- triclinic Al(SCN)S (P-1, #2): r²SCAN+rVV10 (remark: without LO-TO splitting) highest Γ-point phonon frequency 2189 cm-1
- cubic Laves phase LaAl2 (Fd-3m): PET-OMAD-S (machine-learned potential) (remark: without LO-TO splitting) highest Γ-point phonon frequency 306 cm-1
- wurtzite ZnS, -0.5% [0001] uniaxial strain: Stillinger-Weber (force field) (remark: without LO-TO splitting) highest Γ-point phonon frequency 474 cm-1 [experiment: unstrained ZnS (F-43m): highest zone-centre phonon = 277 cm⁻¹ (Raman scattering at room temperature)]
- cubic ReO3, 5 GPa: PBEsol (remark: without LO-TO splitting) highest Γ-point phonon frequency 758 cm-1
- InP, -1% [111] uniaxial strain: LDA (remark: without LO-TO splitting) highest Γ-point phonon frequency 313 cm-1 [experiment: InP (F-43m): highest zone-centre phonon = 304 cm⁻¹ (at room temperature, by Raman scattering, on a single crystal)]
- tetragonal TiIr3 (I4/mmm, #139): r2SCAN (remark: without LO-TO splitting) highest Γ-point phonon frequency 239 cm-1
- tetragonal La2SnS4 (I-42d, #122): r²SCAN+rVV10 (remark: without LO-TO splitting) highest Γ-point phonon frequency 283 cm-1
- SrCa2F6 (I4/mmm): PET-MAD-S 1.6 (machine-learned potential) (remark: without LO-TO splitting) highest Γ-point phonon frequency 405 cm-1
- cubic TiCl2 (Fm-3m, #225): PET-OMat-S (machine-learned potential) (remark: without LO-TO splitting) highest Γ-point phonon frequency 248 cm-1
- HfTaNb2N4 (P-6m2): PET-MAD-S 1.6 (machine-learned potential) (remark: without LO-TO splitting) highest Γ-point phonon frequency 687 cm-1
- AgCuIn2 (Pmm2): PBEsol (remark: without LO-TO splitting) highest Γ-point phonon frequency 175 cm-1
- zircon-type ScVO4: PBEsol (remark: without LO-TO splitting) highest Γ-point phonon frequency 923 cm-1 [experiment: highest zone-centre phonon = 914.2 cm⁻¹ (powder, Raman)]
- tetragonal BNO4 (I-4, #82): PET-OMAD-S (machine-learned potential) (remark: without LO-TO splitting) highest Γ-point phonon frequency 973 cm-1
- Sr2Ge (Pnma): PET-OMAD-S (machine-learned potential) (remark: without LO-TO splitting) highest Γ-point phonon frequency 159 cm-1
- FeB-type TiSi (Pnma): PET-OMAD-S (machine-learned potential) (remark: without LO-TO splitting) highest Γ-point phonon frequency 457 cm-1
- CsCl-type IrGa: PBE (remark: without LO-TO splitting) highest Γ-point phonon frequency 168 cm-1
- trigonal BaSiTeO6 (P312, #149): r2SCAN (remark: without LO-TO splitting) highest Γ-point phonon frequency 747 cm-1
- rhombohedral Rb2Sr2W3O12 (R-3, #148): r2SCAN (remark: without LO-TO splitting) highest Γ-point phonon frequency 914 cm-1
- scheelite-type CsTcO4: r2SCAN (remark: without LO-TO splitting) highest Γ-point phonon frequency 952 cm-1
- β-cristobalite SiO2 (I-42d, #122): PBEsol (remark: without LO-TO splitting) highest Γ-point phonon frequency 1093 cm-1 [experiment: SiO2 (rutile (stishovite), P42/mnm): highest zone-centre phonon = 967 cm⁻¹ (Raman scattering)]
- low-temperature LaIr2Si2: PBEsol (remark: without LO-TO splitting) highest Γ-point phonon frequency 414 cm-1
- trigonal GaBP2 (P3m1, #156): PET-OMAD-S (machine-learned potential) (remark: without LO-TO splitting) highest Γ-point phonon frequency 699 cm-1
- BN (F-43m), +3% uniaxial strain along [110]: PBEsol (remark: without LO-TO splitting) highest Γ-point phonon frequency 1054 cm-1 [experiment: unstrained BN (zinc blende (cubic), F-43m): highest zone-centre phonon = 1056 cm⁻¹ (Raman scattering)]
- Sn3Se2Br2 (C2/m): r²SCAN+rVV10 (remark: without LO-TO splitting) highest Γ-point phonon frequency 164 cm-1